{"formula": "chalcopyrite CuGaSe2", "sg": "I-42d", "xc": "r2SCAN", "direction-averaged CLTE at room temperature [ppm/K]": 8.974, "mode-averaged Grüneisen parameter at room temperature": 1.050, "Cp(300 K) [J/(mol K)]": 95.28, "entropy at 298.15 K [J/(mol K)]": 144.40, "measured": "linear thermal expansion coefficient 13.1 10⁻⁶/K (chalcopyrite, along a, 300 to 670 K)"}
{"formula": "δ-tungsten mononitride (WN)", "xc": "PET-OMAD-S (machine-learned potential)", "direction-averaged CLTE at room temperature [ppm/K]": 6.892, "mode-averaged Grüneisen parameter at room temperature": 2.202, "Cp(300 K) [J/(mol K)]": 41.62, "entropy at 298.15 K [J/(mol K)]": 47.10}
{"formula": "LuOs2Si2", "sg": "I4/mmm", "xc": "PET-OMAD-S (machine-learned potential)", "direction-averaged CLTE at room temperature [ppm/K]": 8.033, "mode-averaged Grüneisen parameter at room temperature": 1.820, "Cp(300 K) [J/(mol K)]": 112.40, "entropy at 298.15 K [J/(mol K)]": 158.20}
{"formula": "NaCl-type hafnium carbide (HfC)", "xc": "PBEsol", "direction-averaged CLTE at room temperature [ppm/K]": 5.355, "mode-averaged Grüneisen parameter at room temperature": 1.605, "Cp(300 K) [J/(mol K)]": 37.90, "entropy at 298.15 K [J/(mol K)]": 38.84, "measured": "linear thermal expansion coefficient 6.6 10⁻⁶/K (B1 (NaCl), MC_x), heat capacity 37.4 J/(mol K) (B1), standard entropy 9.85 cal/(mol K) (298 K)"}
{"formula": "ordered YSb0.25As0.75", "sg": "Pm-3m", "xc": "r2SCAN", "direction-averaged CLTE at room temperature [ppm/K]": 10.28, "mode-averaged Grüneisen parameter at room temperature": 1.541, "Cp(300 K) [J/(mol K)]": 48.46, "entropy at 298.15 K [J/(mol K)]": 71.28}
{"formula": "Ag2HgSiTe4", "sg": "I-42m", "xc": "r2SCAN", "direction-averaged CLTE at room temperature [ppm/K]": 8.087, "mode-averaged Grüneisen parameter at room temperature": 0.853, "Cp(300 K) [J/(mol K)]": 192.96, "entropy at 298.15 K [J/(mol K)]": 375.76}
{"formula": "NaCl-type scandium phosphide (ScP)", "xc": "PBEsol", "direction-averaged CLTE at room temperature [ppm/K]": 9.281, "mode-averaged Grüneisen parameter at room temperature": 1.434, "Cp(300 K) [J/(mol K)]": 44.42, "entropy at 298.15 K [J/(mol K)]": 45.76}
{"formula": "Cu2GaBS4", "sg": "I-4", "xc": "PET-OMAD-S (machine-learned potential)", "direction-averaged CLTE at room temperature [ppm/K]": 8.690, "mode-averaged Grüneisen parameter at room temperature": 1.188, "Cp(300 K) [J/(mol K)]": 169.44, "entropy at 298.15 K [J/(mol K)]": 202.08}
{"formula": "Nb6PdAu", "sg": "Pm-3", "xc": "PBEsol", "direction-averaged CLTE at room temperature [ppm/K]": 7.061, "mode-averaged Grüneisen parameter at room temperature": 1.784, "Cp(300 K) [J/(mol K)]": 199.84, "entropy at 298.15 K [J/(mol K)]": 292.88}
{"formula": "La2YAlN", "sg": "P4/mmm", "xc": "PBEsol", "direction-averaged CLTE at room temperature [ppm/K]": 7.817, "mode-averaged Grüneisen parameter at room temperature": 1.118, "Cp(300 K) [J/(mol K)]": 119.10, "entropy at 298.15 K [J/(mol K)]": 178.80}
{"formula": "Sc3AlB8", "sg": "P6/mmm", "xc": "PBEsol", "direction-averaged CLTE at room temperature [ppm/K]": 6.346, "mode-averaged Grüneisen parameter at room temperature": 1.362, "Cp(300 K) [J/(mol K)]": 192.4, "entropy at 298.15 K [J/(mol K)]": 133.3}
{"formula": "aluminum hydride (AlH3)", "sg": "R-3c", "xc": "PET-OMAD-S (machine-learned potential)", "direction-averaged CLTE at room temperature [ppm/K]": 6.968, "CTE perpendicular to c at room temperature [ppm/K]": -14.36, "c-axis coefficient of thermal expansion (CTE) at room temperature [ppm/K]": 49.62, "mode-averaged Grüneisen parameter at room temperature": 0.316, "Cp(300 K) [J/(mol K)]": 41.16, "entropy at 298.15 K [J/(mol K)]": 32.896, "measured": "heat capacity 40.2 J/(mol K) (single crystal, 298 K), standard entropy 30 J/(mol K) (hexagonal, 298.15 K)"}
{"formula": "Sc3BSn", "sg": "Pm-3m", "xc": "PBEsol", "direction-averaged CLTE at room temperature [ppm/K]": 8.890, "mode-averaged Grüneisen parameter at room temperature": 1.289, "Cp(300 K) [J/(mol K)]": 109.20, "entropy at 298.15 K [J/(mol K)]": 136.80}
{"formula": "HgY", "sg": "Pm-3m", "xc": "LDA", "direction-averaged CLTE at room temperature [ppm/K]": 12.53, "mode-averaged Grüneisen parameter at room temperature": 1.735, "Cp(300 K) [J/(mol K)]": 51.42, "entropy at 298.15 K [J/(mol K)]": 100.76}
{"formula": "Cu2InBS4", "sg": "I-4", "xc": "r2SCAN", "direction-averaged CLTE at room temperature [ppm/K]": 9.573, "mode-averaged Grüneisen parameter at room temperature": 1.290, "Cp(300 K) [J/(mol K)]": 172.32, "entropy at 298.15 K [J/(mol K)]": 218.64}
{"formula": "GaP", "sg": "Cmc21", "xc": "r2SCAN", "direction-averaged CLTE at room temperature [ppm/K]": 4.675, "mode-averaged Grüneisen parameter at room temperature": 0.691, "Cp(300 K) [J/(mol K)]": 43.54, "entropy at 298.15 K [J/(mol K)]": 51.26, "measured": "GaP (F-43m): linear thermal expansion coefficient 4.65 10⁻⁶/K (295 K), Grüneisen parameter 0.76 (high-temperature value, thermal expansion), heat capacity 44.11 J/(mol K) (298.15 K), standard entropy 52.3 J/(mol K) (298 K)"}